{"formula": "Sc2Rh4Zn2B", "sg": "I4/mmm, tetragonal", "xc": "MACE-MPA-0 (machine-learned potential)", "Voigt–Reuss–Hill shear modulus [GPa]": 32.60, "Young's modulus (Voigt–Reuss–Hill average) [GPa]": 91.24, "elastic modulus C11 [GPa]": 267.9, "elastic modulus C12 [GPa]": 70.12, "elastic modulus C13 [GPa]": 121.0, "elastic modulus C33 [GPa]": 199.9}
{"formula": "Li4InF7", "sg": "F-43m, cubic", "xc": "r2SCAN shifted to the HSE06 gap", "optical absorption edge at 10 μm⁻¹ (direct transitions only) [eV]": 8.75, "direct absorption coefficient at 589 nm [per μm]": 0.00, "ideal PCE at 0.5 μm absorber thickness (direct transitions only) [%]": 0.0}
{"formula": "Ni3In4", "sg": "C2/m", "xc": "DFT-r2SCAN", "D_calc [g/cm^3]": 8.43, "E_hull (compound itself excluded from the hull) [meV atom⁻¹]": 89, "cohesive energy (E_coh) [eV/atom]": 3.50, "N(EF) [per eV per atom]": 0.48}
{"formula": "KTiPSe5", "sg": "C2/m, monoclinic", "xc": "r2SCAN + spin-orbit coupling", "remark": "The undoped crystal's own electrons and holes change the coefficient by 10 μV/K or more up to 10¹⁹ per cm³ at 900 K, and the second set's often at heavier doping and lower temperature too. Those values hang on the gap, and on giving electrons and holes the same relaxation time. r2SCAN usually makes a gap too narrow. HSE06 gives these bands a gap of 1.63 eV", "600 K thermoelectric power (TEP) without doping [μV K⁻¹]": -80}
{"formula": "YNiIn2", "sg": "Cmcm", "xc": "DFT-r2SCAN", "cell volume per atom [A^3/atom]": 20.6, "experimental value": "volume 20.52 Å³/atom (diffraction)"}
{"formula": "ordered CdSe0.5S0.5", "sg": "R3m, rhombohedral", "case": "temperature: 300", "xc": "Boltzmann equation in PET-MAD, on a structure that the potential relaxed and DFT didn't", "mean lattice thermal conductivity κL at room temperature (BTE, machine learning potential) [W/(m K)]": 7.38, "largest eigenvalue of the κl tensor at room temperature (MLIP + BTE) [W/(m K)]": 7.59, "phonon thermal conductivity κph in the direction where it is lowest, from the Boltzmann equation with an ML potential at room temperature [W/(m K)]": 7.28, "κL,max/κL,min at room temperature (MLIP, BTE)": 1.04, "directionally averaged lattice thermal conductivity κL of the isotopically pure crystal at room temperature from the phonon BTE with an ML potential [W/(m K)]": 7.56, "MLIP-predicted mean relative line width of the phonon modes at room temperature from the Peierls-Boltzmann equation [%]": 2.33}
{"formula": "C10H5BrO3", "sg": "P-1, triclinic", "xc": "r2SCAN+rVV10 shifted to the HSE06 gap", "RI at 589 nm (vibration direction 14° from b)": 1.57, "refractive index n at 20° from [100] (λ = 589 nm)": 2.09, "refractive index (589 nm, 19° from c)": 2.24}
{"formula": "Ag4HfTe4", "sg": "I-42m, tetragonal", "xc": "r2SCAN + spin-orbit coupling", "a-axis Seebeck coefficient αa (undoped, T = 900 K) [μV K⁻¹]": 125, "undoped c-axis Seebeck coefficient at 900 K [μV K⁻¹]": -247}
{"formula": "PdGeS3", "sg": "Cmc21, orthorhombic", "xc": "r2SCAN+rVV10 shifted to the HSE06 gap", "calculated absorption edge offset above Eg [eV]": 0.47, "optical absorption edge at 10 μm⁻¹ (direct transitions only) [eV]": 2.27, "direct absorption coefficient at 589 nm [per μm]": 0.00, "ideal PCE at 0.5 μm absorber thickness (direct transitions only) [%]": 14.4}
{"formula": "TiIn3N4", "sg": "Pm, monoclinic", "xc": "PET-OMAD-S (machine-learned potential)", "lowest zone-center optical phonon frequency (negative if imaginary) [1/cm]": 74.98}
{"formula": "V3GeC", "sg": "Cmcm, orthorhombic", "xc": "DFT-r2SCAN", "K0 [GPa]": 212}
{"formula": "Ba2GaSbO", "sg": "P21/m, monoclinic", "xc": "r2SCAN+rVV10", "K0 [GPa]": 38}
{"formula": "Ag2CdSiSeS3", "sg": "Cm", "case": "at 300 K", "xc": "DFT-r2SCAN", "lattice thermal conductivity κL in the a direction [W/(m K)]": 0.59, "lattice contribution to the b-axis thermal conductivity [W/(m K)]": 0.56, "κph ∥ c [W/(m K)]": 0.51}
{"formula": "Tl9GdSe6", "sg": "I4/m, tetragonal", "xc": "r2SCAN+rVV10", "ΔEf [eV/atom]": -0.70}
{"formula": "(0 1 0)-oriented Zr2NiCu surface", "sg": "P21/m, monoclinic", "case": "6.2 Å thick layer", "xc": "BLYP", "remark": "doubtful: it includes the strain energy of another functional's geometry", "surface energy γ [J/m²]": 1.56}
{"formula": "double perovskite Sr2YSbO6", "xc": "DFT-r2SCAN", "lattice thermal conductivity along the most conductive direction at room temperature (BTE, r2SCAN) [W/(m K)]": 3.59}
{"formula": "AlCrO3", "sg": "R-3, rhombohedral", "case": "absolute temperature 300 K", "xc": "r2SCAN+U", "cubic anharmonic force as a percentage of the harmonic force at classical thermal displacements": 12, "percentage contribution of four-phonon processes to the scattering of heat-carrying phonons": 2, "percentage of κ_lat carried by phonon coherences": 1}
{"formula": "Mg2HgBN3", "sg": "P63/mmc", "xc": "GAM", "lowest zone-center optical phonon frequency (negative if imaginary) [1/cm]": -27.74}
{"formula": "Ba2Zn7F18", "sg": "P-1, triclinic", "xc": "DFT-r2SCAN", "energy separation ΔE to the next valence band [eV]": 0.00}
{"formula": "Ag7Ga2Al2", "sg": "Imm2, orthorhombic", "xc": "DFT-r2SCAN", "calculated bandgap energy [eV]": 0.00}
{"formula": "Ag6TaVS8", "sg": "P-4m2", "xc": "r2SCAN + spin-orbit coupling", "remark": "The undoped crystal's own electrons and holes change the coefficient by 10 μV/K or more up to 10¹⁸ per cm³ at 900 K, and the second set's often at heavier doping and lower temperature too. Those values hang on the gap, and on giving electrons and holes the same relaxation time. r2SCAN usually makes a gap too narrow. HSE06 gives these bands a gap of 1.84 eV", "intrinsic electrical conductivity divided by the relaxation time at 600 K [×10¹⁸ per Ω m s]": 0.0010, "intrinsic electrical conductivity divided by the relaxation time at 900 K [×10¹⁸ per Ω m s]": 0.042}
{"formula": "Sc5YO9", "sg": "P3m1", "xc": "r2SCAN+rVV10", "ΔEf [eV/atom]": -3.80}
{"formula": "BeSiAsP", "sg": "I212121", "case": "P vacancy", "xc": "r2SCAN with HSE06 band edges", "number of unpaired spins in charge state +1": 0.00, "number of unpaired spins in charge state 0": 1, "number of unpaired spins in charge state -1": 0.00}
{"formula": "CePtAl4Ge2", "sg": "R-3m, rhombohedral", "xc": "DFT-r2SCAN", "magnitude of ms(Ce) with SOC [Bohr magnetons]": 0.99}
{"formula": "K2LiGaBi2", "sg": "Ibam", "xc": "r2SCAN+rVV10 shifted to the HSE06 gap", "calculated absorption edge offset above Eg [eV]": 0.54, "optical absorption edge at 10 μm⁻¹ (direct transitions only) [eV]": 1.53, "direct absorption coefficient at 589 nm [per μm]": 38, "ideal PCE at 0.5 μm absorber thickness (direct transitions only) [%]": 13.2}
{"formula": "C19H16O2", "sg": "P-1, triclinic", "xc": "r2SCAN + spin-orbit coupling", "r2SCAN band gap with spin-orbit coupling [eV]": 3.17}
{"formula": "Ca3AsN", "sg": "Pm-3m", "xc": "r2SCAN + spin-orbit coupling", "remark": "The undoped crystal's own electrons and holes change the coefficient by 10 μV/K or more up to 10¹⁸ per cm³ at 900 K, and the second set's often at heavier doping and lower temperature too. Those values hang on the gap, and on giving electrons and holes the same relaxation time. r2SCAN usually makes a gap too narrow. HSE06 gives these bands a gap of 1.44 eV", "ni(600 K) [cm⁻³]": 1.6e+15, "ni(900 K) [cm⁻³]": 9.3e+16}
{"formula": "La3Cu4Zn4", "sg": "Immm", "xc": "DFT-r2SCAN", "unscreened Drude plasma energy [eV]": 4.27, "minimum Drude plasma frequency over polarization directions [eV]": 3.55, "lowest volume plasmon energy Ep [eV]": 12.11, "plasmonic figure of merit −ε′/ε″ at 633 nm": 1.0, "solar-weighted absorptance of an optically thick sample [%]": 29, "visible light transmission (VLT) through a 10 nm film [%]": 36}
{"formula": "FeCo4Ni4", "sg": "I4/mmm, tetragonal", "xc": "DFT-PBEsol", "net magnetic moment μ [μB per atom]": 1.28}
{"formula": "L12 Co3Pt", "xc": "optB86b-vdW", "cell volume per atom [A^3/atom]": 11.9}
{"formula": "La3BiO7", "sg": "Cmcm, orthorhombic", "case": "holes", "xc": "HSE06 + spin-orbit coupling", "Seebeck coefficient (1e+18 cm⁻³ doping, 600 K) [μV K⁻¹]": 727, "Seebeck coefficient (1e+19 cm⁻³ doping, 600 K) [μV K⁻¹]": 529, "Seebeck coefficient (1e+20 cm⁻³ doping, 600 K) [μV K⁻¹]": 333, "Seebeck coefficient (1e+21 cm⁻³ doping, 600 K) [μV K⁻¹]": 149}
{"formula": "(2 0 1)-oriented TiRuSi surface", "sg": "Pnma, orthorhombic", "xc": "DFT-r2SCAN", "surface energy γ [J/m²]": 2.32}